1. ordered Mg2.5Cd0.5Zn2Sn [I4/mmm]: HISS calculated band gap 0.00 eV
2. NiRu2Pt [Pmm2]: HSE06 calculated band gap 0.00 eV
3. alpha-NaVO3 [C2/c]: DD-r²SCANH calculated band gap 6.52 eV [measured: band gap 3.1 eV (powder, 295 K, diffuse reflectance)]
4. ZnInNS [P3m1]: HSE06 calculated band gap 1.03 eV
5. C10H14Cl4 [P21]: HSE06 calculated band gap 6.00 eV
6. CaGaGeH [P3m1]: PBE0 calculated band gap 1.62 eV
7. Ni3IrO6 [R3]: HSE06 calculated band gap 0.44 eV
8. Pr2Te4O11 [C2/c]: revTPSS (remark: 4f levels left out) calculated band gap 3.38 eV